formula	symmetry	case	theory	remark	result	measured
ScBi3O6	R-3	Pb substituting for Bi	r2SCAN, against HSE06's band edges	-	position of the defect's donor level below E_CBM 2.42 eV; ionization energy of the deepest defect level, measured from the nearer band edge 1.04 eV; acceptor transition level of the dopant relative to the valence-band maximum 1.04 eV	-
CuSbS2	Cc	-	r²SCAN	-	convex hull distance ΔE_hull 35 meV/atom; cohesive energy 3.38 eV per atom; mass per unit volume 4.80 g cm⁻³; formation enthalpy with spin-orbit coupling -0.285 eV per atom	CuSbS2 (Pnma): formation enthalpy -126.9 kJ/mol (powder, 298 K, EMF with a Cu+ solid electrolyte); CuSbS2 (chalcostibite, Pnma): density 5.011 g/cm³ (calculated from X-ray cell)
Cs2Ge3Cl8	C2/m	-	r2SCAN+rVV10 shifted to the HSE06 gap	-	n(0) 1.93; optical permittivity ε_opt 3.73; n(589 nm) 2.00; Δn (long-wavelength limit) 0.057; double refraction for 589 nm light 0.064; Abbe number 19	-
Tl5Br4Cl	Immm	-	r2SCAN+rVV10	-	ΔH_f -0.97 eV per atom	-
C7H9N3O2	P-1	-	r2SCAN+rVV10	-	nearest-neighbour bond length d(H–O) 0.98 Å; nearest-neighbour bond length d(H–N) 1.04 Å; nearest-neighbour bond length d(C–H) 1.08 Å; nearest-neighbour bond length d(C–O) 1.23 Å; nearest-neighbour bond length d(C–N) 1.28 Å	-
Ge2N2O	Cmc21	-	r²SCAN	-	lowest zone-center optical phonon frequency (negative if imaginary) 143.8 cm⁻¹; Tr(κ_L)/3 at 300 K 42.80 W/(m K); average lattice thermal conductivity of the isotopically pure crystal at 300 K 45.10 W/(m K)	-
Mg0.75Cu0.25O	Fm-3m	chemically disordered alloy	r²SCAN	-	mixing energy per atom (ΔE_mix) 13.8 meV/atom; regular-solution interaction parameter 0.147 eV per shared site; mass per unit volume 4.44 g cm⁻³	-
GaPrTe2	P2_1/m	(012) face	r2SCAN+rVV10	-	specific surface energy 0.61 J/m²	-
SnTiY2O7	Imma	-	r2SCAN shifted to the HSE06 gap	-	index of refraction for a-polarized light (589 nm) 2.07; index of refraction for b-polarized light (589 nm) 2.11; refractive index along the c axis at 589 nm 2.07	-
AcBiNa2F8	Pmmm	-	r2SCAN shifted to the HSE06 gap	-	n(0) 1.57; optical permittivity ε_opt 2.46; n(589 nm) 1.58; Δn (long-wavelength limit) 0.021; double refraction for 589 nm light 0.022; Abbe number 55	-
TlAg2OsCl8	P-1	-	r2SCAN+rVV10	-	convex hull distance ΔE_hull 49 meV/atom; cohesive energy 3.07 eV per atom; mass per unit volume 5.11 g cm⁻³; formation enthalpy with spin-orbit coupling -0.741 eV per atom	-
La6Cu2Ag	Immm	-	r²SCAN	-	average Bader volume of La 30.4 Å^3; average Bader volume of Cu 25.0 Å^3; average Bader volume of Ag 36.1 Å^3	-
FeCoFrF6	Imma	-	r2SCAN+U shifted to the HSE06 gap	-	index of refraction for a-polarized light (589 nm) 1.60; index of refraction for b-polarized light (589 nm) 1.57; refractive index along the c axis at 589 nm 1.61	-
C5H4CoNO3P	P2_1/c	-	r2SCAN+rVV10	-	C11 44.2 GPa; C12 19.3 GPa; C13 22.2 GPa; C22 41.3 GPa; C23 21.0 GPa; C33 27.9 GPa	-
Np2CaLiO8	Cm	-	r2SCAN+U	-	mean Bader charge on lithium atoms 0.93 e; mean Bader charge on calcium atoms 1.64 e; mean Bader charge on neptunium atoms 2.90 e; mean Bader charge on oxygen atoms -1.04 e	-
Pt2CoAl	P4/mmm	-	optPBE-vdW	-	N(E) within ~0.2 eV of E_F 1.072 states/eV per atom; mean Fermi speed 2.217 10⁵ m/s; spin polarisation in the vicinity of the Fermi level -71.29 %; maximum site-projected spin moment 1.566 μB	-
C20H26CuN4O8	P-1	-	r2SCAN+rVV10	-	energy offset ΔE to the next same-spin valence band 0.06 eV	-
TaGeSi	F222	-	LDA (VWN)	-	N(E) within ~0.2 eV of E_F 0.291 states/eV per atom	-
SnCdCu2Te2S2	Fmm2	Sn vacancy, in the growth environment that most promotes this defect	r2SCAN+rVV10 with HSE06 band edges	-	ΔE_f(q = +2) with the Fermi energy at the VBM 2.05 eV; ΔE_f(q = +1) with the Fermi energy at the VBM 2.17 eV; ΔE_f(q = 0) with the Fermi energy at the VBM 2.34 eV; ΔE_f(q = -1) with the Fermi energy at the VBM 3.08 eV; ΔE_f(q = -3) with the Fermi energy at the VBM 3.72 eV	-
C30H28Co2N6O10	P-1	(100) face, top layer H (out of CH2), then HO (out of C2H3O), O, H (out of CoHO), CoO (out of CoHO), CH, H, CHNO, CN, CH, C2H2 (out of C2H3O), C, C, CHNO, CH2, CH (out of CH2) and 2 C	r2SCAN+rVV10	-	μ_loc (topmost Co atoms) 2.44 μB	-
alpha-Mo2ZrO8	-	-	r2SCAN+rVV10	-	compression modulus 35 GPa	bulk modulus 17 GPa (α)
Bi2Ba2O7	Imma	300 K	r²SCAN	-	median mean free path of heat-carrying phonons 38 nm; median group velocity of heat-carrying phonons 2.4 km/s; median phonon lifetime (heat-carrying modes) 13 ps	-
Ti2I5Br	Cm	-	r2SCAN+rVV10	-	maximum site-projected spin moment 0.951 μB	-
SrO3	Aea2	Cl on O's site, site 8b at 0.12 0.14 0.62	r2SCAN with HSE06 band edges	further charges may be stable	zero-phonon transition energy for electron capture by the q = 0 defect 2.49 eV; lattice reorganization energy λ (e⁻ capture, initial q = 0) 1.23 eV; average vibrational quantum for electron capture by a centre of charge 0 81 meV; S (Huang–Rhys, lower bound) for e⁻ capture at q = 0 15.2; classical energy barrier to non-radiative electron capture by the defect in charge state 0 0.32 eV; peak photon energy emitted if electron capture by the 0 charge state is radiative 1.26 eV	-
Zn4CoY	F-43m	-	r²SCAN	doubtful: the gap is so narrow that the bands may be inverted	harmonic mean of the directional hole effective masses 0.200 m_0	-
SnIn4Ca5	P4/mmm	-	r²SCAN	-	compression modulus 38 GPa	-
WMn2	P63/mmc	-	PBEsol+DMFT at 600 K with a fixed double counting	-	magnetic-ion contribution to the states at the poorer edge of the DMFT gap (0 if there is no gap or a wide band sets it) 0.00 %	-
Ti2GeSi3	Pmmn	300 K	r²SCAN	-	median mean free path of heat-carrying phonons 26 nm; median group velocity of heat-carrying phonons 3.3 km/s; median phonon lifetime (heat-carrying modes) 8.3 ps	-
Al2Ag2Ca	P4/nmm	-	r²SCAN	-	compression modulus 70 GPa	-
InZnCa6	I4/mmm	-	r²SCAN	-	In quadrupolar coupling constant C_Q (absolute value) 49.2 MHz; highest zero-field quadrupole resonance frequency of the In nuclei 8.20 MHz	-
InYI6	C2	2D sheet, 2 monolayers	HSE06+D3	-	computed lowest direct band-gap energy E_dir 2.723 eV	-
BiAgBaSe3	P2_1/m	-	r2SCAN+rVV10	-	single-axis rms displacement u_rms (Ag, 298 K) 0.147 Å; single-axis rms displacement u_rms (Ba, 298 K) 0.114 Å; single-axis rms displacement u_rms (Bi, 298 K) 0.115 Å; single-axis rms displacement u_rms (Se, 298 K) 0.111 Å	-